Simulation summary

[DFT (r2SCAN)] Ca₃Ni₄Zn₂ in C2/m, #12: avg. Bader vol. (Ca) = 14.7 Å3, avg. Bader vol. (Ni) = 20.2 Å3, avg. Bader vol. (Zn) = 19.7 Å3
[r2SCAN with HSE06 band edges] yttrium selenide fluoride in P2₁/m, #11, Y self-interstitial (Yᵢ), in the growth that favours it most: defect formation energy ΔHD,q (q = -3, EF = EV) = 13.48 eV
[DFT-PBEsol] KAg3ZrSe4 in P-43m: atomic volume = 29.0 Å^3/atom
[DFT (r2SCAN)] zirconium oxide in P4₂/nmc, #137, interstitial Na (Naᵢ) diffusion, tetragonal, charge state +1 (remark: With this defect the whole of the smaller supercell can distort from the tetragonal structure, and fall in r2SCAN by 0.2 eV): three-dimensional migration energy = 2.81 eV
[DFT (r2SCAN)] VCrB₃ in Cmcm, #63: Vzz at the V nucleus = 1.19 ×10²¹ V/m², asymmetry parameter of the electric field gradient at V = 0.18, magnitude of the V quadrupole coupling constant = 1.50 MHz, highest pure quadrupole resonance frequency of vanadium = 0.320 MHz, Vzz at the Cr nucleus = 0.88 ×10²¹ V/m², asymmetry parameter of the electric field gradient at Cr = 0.50
[r2SCAN+rVV10] CH₅MnO₄P in Pnma, #62: in-plane conduction-band effective mass = 0.52 mₑ, density-of-states mass of conduction electrons = 0.53 mₑ, conduction band effective density of states Nc at 300 K = 9.7e+18 per cm³, gap to the next-higher conduction band in the same spin channel = 0.28 eV, effective mass of a hole (m*h) = 20 mₑ, hole eff. mass (in-plane) = 16 mₑ
[r2SCAN+rVV10] I4/mmm TiAl3(112) on P63/mmc Cr2AlC(0001): work of separation (WoS) = 5.10 J m⁻², minimum interfacial distance = 2.58 Å, Φ(TiAl₃) − Φ(Cr₂AlC) = -0.493 eV
[r2SCAN+rVV10] VTe₅ in Cmcm, #63: atomic volume = 31.6 Å^3/atom
[MACE-MPA-0 (machine-learned potential)] ZnSe in P42/mnm, +1.5% biaxial strain in the (100) plane: atomic volume = 25.2 Å^3/atom [expt.: unstrained ZnSe (F-43m): volume 22.55 Å³/atom (diffraction)]
[HSE06 with spin–orbit coupling] La₄Ge₃ in I4̄3d, #220, hole transport: maximum power factor per unit relaxation time (PF/τ) at 300 K = 3.7 ×10¹⁰ W/(m K² s), maximum power factor per unit relaxation time (PF/τ) at 600 K = 10 ×10¹⁰ W/(m K² s), maximum power factor per unit relaxation time (PF/τ) at 900 K = 17 ×10¹⁰ W/(m K² s)
[r2SCAN+rVV10] Hg₃Zn₅Se₈ in P4̄, #81: shear elastic modulus = 22 GPa, Young's modulus = 59 GPa
[r2SCAN+rVV10] InOBr/TiNBr van der Waals heterostructure: interface binding energy = 9.66 meV/Å², interlayer distance = 3.41 Å, interface dipole = -0.00309 eV
[DFT (LDA)] CsCl-type ScRu: DOS within ~0.4 eV of EF = 0.868 states/eV per atom
[r2SCAN+rVV10] C₂₆H₂₆N₂S₄ in P1, #1: effective mass of electrons (9° from the normal to the a–c plane) = 0.74 mₑ, electron effective mass me* at 9° from a = 1.3 mₑ
[r2SCAN with spin–orbit coupling] LuAgSi in P6̄2m, #189 (remark: The undoped crystal's own electrons and holes change the coefficient by 10 μV/K or more up to 10²¹ per cm³ at 300 K, up to 10²¹ at 600 K and up to 10²¹ at 900 K, and the second set's often at heavier doping and lower temperature too. Those values, of which some even have their sign reversed, hang on the overlap, and on giving electrons and holes the same relaxation time. r2SCAN can close a real gap. HSE06 gives these bands no gap): σ/τ (undoped, 300 K) = 49 ×10¹⁸ per Ω m s, σ/τ (undoped, 600 K) = 51 ×10¹⁸ per Ω m s, σ/τ (undoped, 900 K) = 55 ×10¹⁸ per Ω m s
[DFT (r2SCAN)] MgNi₅Al₆ in Cmmm, #65: theoretical electronic band gap = 0.00 eV
[DFT (LDA)] K₂ZrTaO₆ in Fm3̄m, #225, +2.25% biaxial strain in the (001) plane: atomic volume = 13.7 Å^3/atom
[r2SCAN+rVV10] C18H28FeN14O2Se2 in P-1: bulk/shear modulus ratio = 2.34, compressional wave velocity = 3.89 km s⁻¹, S-wave velocity VS = 2.03 km s⁻¹, mean acoustic wave velocity = 2.27 km s⁻¹, Debye temperature θD = 319 K, κL,min = 0.98 W/m-K
[r2SCAN with HSE06 band edges] KErO₂ in R3̄m, #166, N substitutional on O (N_{O}): ZPL energy for electron capture by the 0 charge state = 3.17 eV, reorganisation energy λ for electron capture by a centre of charge 0 = 1.09 eV, average phonon energy for electron capture in charge state 0 = 44 meV, lower-bound Huang-Rhys factor for capture of an electron by the defect with charge 0 = 25.0, classical barrier for nonradiative electron capture in the 0 charge state = 0.99 eV, emission peak energy for radiative electron capture in charge state 0 = 2.08 eV
[r2SCAN with spin–orbit coupling] Cs₄Re₆S₁₃ in C2/c, #15: energy separation of the spin-split valence bands = 0.00 meV, k-linear spin-splitting coefficient of the valence band = 0.00 eV Å, conduction band spin-splitting energy = 0.00 meV, conduction band spin splitting parameter αc = 0.00 eV Å
[DFT (r2SCAN)] Sc₂ZrN₂Se in P3̄m1, #164, (011̄2) surface plane: specific surface energy = 0.98 J m⁻²
[DFT (r2SCAN)] Zr5CdPb3 in P63/mcm, (11-20) surface: specific surface energy = 1.34 J m⁻²
[DFT (r2SCAN)] Ti₃B₄ in Immm, #71, at 600 K (remark: metallic, and in good metals electrons carry most of the heat; by r2SCAN, their part is 56 W/(m K) at 300 K; the lattice part leaves out scattering by electrons, so may be too high): lattice thermal conductivity κL = 38 W/m-K, isotope-pure lattice thermal conductivity (LTC) = 40 W/m-K, polycrystalline lattice thermal conductivity (100 nm grain size) = 18 W/m-K, lattice thermal diffusivity = 10 mm²/s, CV = 3.79 MJ/(m³ K), heat-capacity-weighted anharmonic phonon linewidth as a percentage of frequency = 0.93
[DFT (r2SCAN)] ScGa₃N₄ in Pmn2₁, #31, no spin: ρ = 5.59 g/cc, crystal binding energy relative to isolated atoms = 4.92 eV atom⁻¹